We ran GGA-PBE on rhombohedral ordered GaP0.8As0.2 (R3m, rhombohedral) (remark: doubtful) and found that its static permittivity is 13.4. When monoclinic YScSi2O7 (C2, monoclinic) is calculated with GGA-PBEsol, the static permittivity is 10.1. We ran r2SCAN+D4 on orthorhombic DySI (Pmmn, orthorhombic) and found that its static permittivity is 8.9. We ran GGA-PBEsol on 3C-SiC (F-43m) (+1% biaxial strain in the (001) plane) and found that its static permittivity is 10.5. Experimentally, unstrained SiC (3C, F-43m) has a static permittivity of 9.6. When anatase hafnium(IV) oxide is calculated with LDA, the static permittivity is 12.1. As measured, HfO2 (phase not stated) has a static permittivity of 24. When ZnSnO3 (R32) (at 7.5 GPa) is calculated with GGA-PBEsol, the static permittivity is 13.1. When GaAl2As2Sb (Imm2) is calculated with GGA-PBEsol (remark: doubtful), the static permittivity is 13.8. When rutile magnesium difluoride (P42/mnm, tetragonal) ((001) plane strained biaxially by +3%, remaining dimensions unchanged) is calculated with GGA-PBE, the static permittivity is 6.0. In the lab, unstrained MgF2 (P42/mnm) shows a static permittivity of 5.5. When monoclinic Mg5ZnO6 (P2/m, monoclinic) (strained +1.5% in shear between [001] and [100]) is calculated with GGA-PBE, the static permittivity is 12.8. We ran GGA-PBEsol on trigonal InAl2N3 (P3m1, trigonal) (remark: doubtful) and found that its static permittivity is 10.1. When HfZrO4 (P-4m2) is calculated with GGA-PBEsol, the static permittivity is 55.3. Experiment gives Hf0.5Zr0.5O2 (alloy, mixed orthorhombic/tetragonal) a static permittivity of 61 (298 K, 10 nm ALD film, oxygen-deficient (0.1 s ozone dose), 1 kHz, zero bias, small-signal capacitance). We ran r²SCAN on triclinic Al2BP3O12 (P1, triclinic) and found that its static permittivity is 4.3. When TiO2 (P3121) (on the lattice of SnO2) is calculated with GGA-PBEsol, the static permittivity is 8.6. Experiment gives unstrained TiO2 (rutile, P42/mnm) a static permittivity of 85 (ceramic, 99.5% TiO2). When TiGeO4 (Cmmm) (at 2.5 GPa) is calculated with GGA-PBEsol (remark: doubtful), the static permittivity is 55.0. When SrF2 (Pnma) is calculated with GGA-PBE, the static permittivity is 11.3. In experiments on SrF2 (Fm-3m), the static permittivity is 6.5 (300 K, at 500 Hz-100 GHz). When bixbyite diindium trioxide (Ia-3, cubic) is calculated with r²SCAN, the static permittivity is 10.5. We ran GGA-PBE on spinel trisilicon tetranitride and found that its static permittivity is 12.8. Measurements on Si3N4 (phase not stated) find a static permittivity of 7 (microwave). When orthorhombic ordered Ga0.5Al0.5P (Pmn21, orthorhombic) ((001) plane strained biaxially by +3%, remaining dimensions unchanged) is calculated with GGA-PBEsol, the static permittivity is 12.2. We ran r²SCAN on orthorhombic NaCaVO4 (Cmcm, orthorhombic) and found that its static permittivity is 12.9. Measurements on it find a static permittivity of 9.9 (polycrystal, 94.6% dense, Hakki-Coleman resonator). We ran r2SCAN+rVV10 on tetragonal lithium boronitride (Li3BN2) (I4/mmm, tetragonal) and found that its static permittivity is 13.3. We ran GGA-PBEsol on tetragonal B3N2P (I-4m2, tetragonal) and found that its static permittivity is 9.7. We ran GGA-PBE on hexagonal KCaCO3F (P-6m2, hexagonal) (in the KSrCO3F lattice) and found that its static permittivity is 15.7. We ran GGA-PBEsol on cubic ordered CdSe0.75S0.25 (P-43m, cubic) (remark: doubtful) and found that its static permittivity is 12.4. When rhombohedral ordered Na0.5Li0.5ScO2 (R-3m, rhombohedral) is calculated with r²SCAN, the static permittivity is 18.1. When CsRbCd2F6 (P4/mmm) is calculated with r2SCAN+rVV10, the static permittivity is 9.3. We ran GGA-PBEsol on calcite-type magnesium carbonate and found that its static permittivity is 6.9. Measurements on it find a static permittivity of 8.1 (298 K). We ran r²SCAN on tetragonal Be2SiS4 (I-42m, tetragonal) and found that its static permittivity is 7.5. When wurtzite GaP (P63mc) is calculated with GGA-PBEsol (remark: doubtful), the static permittivity is 12.4. As measured, GaP (zincblende, F-43m) has a static permittivity of 11.1 (298 K). We ran r²SCAN on triclinic Ho9Ti6TaO28 (P1, triclinic) and found that its static permittivity is 44.4. When trigonal Rb2PtC2 (P-3m1, trigonal) (in the K2PtC2 lattice) is calculated with GGA-PBE (remark: doubtful), the static permittivity is 11.4. We ran GGA-PBEsol on rhombohedral MgAl2TiO6 (R-3, rhombohedral) and found that its static permittivity is 29.0. We ran GGA-PBE on cubic perovskite barium lithium fluoride and found that its static permittivity is 18.3. As measured, it has a static permittivity of 11.71 (cubic).